First-principles data

Crystal	Space group	Case	Theory	Remark	Result	experiment
Pd3In	No. 221	Ge_In, 1 in 8	LDA	doubtful: it includes the strain energy of another functional's geometry	substitutional energy 0.18 eV	-
LaAc2CuS5	Cmc21	-	r2SCAN	-	number of 5d electrons per lanthanum atom in filled states 1.8; number of 4f electrons per lanthanum atom in filled states 0.2; band center ε_4f − E_VBM of occupied La states -2.09 eV; number of 3d electrons per copper atom in filled states 9.7; band center ε_3d − E_VBM of occupied Cu states -1.90 eV; number of 6d electrons per actinium atom in filled states 1.8	-
MgCdZn2Se4	No. 121	F_Se, in the growth that favours it most	r2SCAN+rVV10 with HSE06 band edges	-	formation energy at the VBM for charge state +1 0.44 eV; formation energy at the VBM for charge state -1 4.29 eV	-
AlHSe	No. 58	-	r2SCAN+rVV10	-	in-plane electron mass 0.57 m_e; electron density-of-states effective mass 1.2 m_e; N_c at 300 K 3.2e+19 cm⁻³; energy offset of the second conduction band from the first 0.00 eV; m_h 1.4 m_e; hole eff. mass (in-plane) 1.6 m_e	-
Sc4ZrN4	No. 87	-	LDA	doubtful: it includes the strain energy of another functional's geometry	formation enthalpy -2.13 eV atom⁻¹	-
In2O3	-	As migration by the interstitial mechanism, bixbyite, charge +3	HSE06	this method missed its lab check	E_m (3D) 1.66 eV	-
Cd4TeSe3	P-43m	-	r2SCAN+rVV10	-	ω_max 198 1/cm; highest long-wavelength LO phonon frequency ω_LO 198 1/cm; phonon band center 117 1/cm; Debye temperature from the mean lattice vibrational frequency 225 K; largest frequency gap in the phonon band structure 10 1/cm; ZPVE 21.8 meV per atom	-
Mg3Y3Ir2Au	No. 189	(10-10) slab, 6.4 Å film	r2SCAN	-	work function Φ 3.17 eV	-
La4AgTe3	No. 13	-	r2SCAN+rVV10	-	magnetization M 0.00 μB/atom	-
CaMgNbO4F	No. 15	-	r2SCAN+SOC	-	VB spin splitting 0.00 meV; spin-splitting coefficient α_VB 0.00 eV Å; spin-splitting energy ΔE (CB) 0.00 meV; conduction-band spin-splitting constant α 0.00 eV Å	-
Rb4Th2(P2Se6)3	No. 2	V_P, site 2i at 0.22 0.09 0.85	r2SCAN+rVV10 with HSE06 band edges	further charges may be stable	zero-phonon line (ZPL) for electron capture at q = 0 1.20 eV; E_rel (e⁻ capture at q = 0) 0.64 eV; average phonon energy for electron capture in charge state 0 18 meV; Huang–Rhys factor S (lower bound, electron capture, q = 0) 35.9; classical NMP barrier (e⁻ capture, initial charge state 0) 0.13 eV; photoluminescence peak energy for radiative recombination of a conduction-band electron with the defect in charge state 0 0.57 eV	-
Y3Zn2Al3	No. 63	-	r2SCAN	-	K_0 74 GPa	-
Cs2SnW3O12	No. 5	-	r2SCAN	-	b-axis electron effective mass 2.2 m_e; m_e* (21° from c*) 3.0 m_e	-
Zn5Te4S	Imm2	Fe on Zn's site, site 2a at 0 0 0, in the growth that favours it most	r2SCAN+rVV10 with HSE06 band edges	-	formation energy at the VBM for charge state +1 0.15 eV; formation energy at the VBM for charge state 0 0.20 eV; formation energy at the VBM for charge state -1 1.72 eV	-
LuAg2	No. 139	-	r2SCAN0	-	formation enthalpy -0.30 eV atom⁻¹	-
TmRhGe	No. 62	(100) slab, top layer half a plane of Tm, then Rh	r2SCAN	-	specific surface energy 1.72 J/m^2	-
amorphous Ge25Ga22Te53	-	-	r2SCAN+rVV10	a learned potential made the glass	specific heat capacity in the harmonic approximation at 500 K 0.243 J g⁻¹ K⁻¹; specific heat capacity in the harmonic approximation at 600 K 0.244 J g⁻¹ K⁻¹	-
BiMgCo3O8	No. 166	-	HSE06	-	calculated energy gap 1.03 eV	-
Si2(CN2)N2	No. 41	Cu_i	r2SCAN with HSE06 band edges	further charges may be stable	PL band width W(300 K) for hole capture by the -1 state 0.80 eV	-
CuInSnSe4	No. 82	-	HSE06 with spin-orbit coupling where it matters, at 300 K	-	conduction-band DOS effective mass from HSE06 0.15 m_e	-
TaV4Mn	No. 216	double counting: fixed, bands: r2scan, kelvin: 600	r2SCAN+DMFT at 600 K with a fixed double counting, paramagnetic	-	DMFT spectral gap in the paramagnetic state 0.0 eV; DMFT persistent local moment 1.04 μ_B; DMFT instantaneous local magnetic moment 2.46 μ_B	-
rhombohedral alite (Ca3SiO5)	-	small hole polaron	r2SCAN	The perfect crystal gains by a distortion that a defect or a carrier set off in another calculation, so it is probably unstable at 0 K, and these numbers are for the undistorted form	energy gain upon self-trapping 1.07 eV; level position above the VBM 2.32 eV; lattice distortion energy 1.25 eV	-
Y3Fe5O12	Ia-3d	-	MS2	-	formation enthalpy -2.29 eV atom⁻¹	formation enthalpy = -4980 kJ/mol (cubic garnet, powder, 298 K, oxide melt drop solution calorimetry)
Ba2PdPt4Ga3	No. 115	-	r2SCAN	-	interband contribution to ε_2 at 3 eV 9.9; interband contribution to ε_2 at 5 eV 5.7	-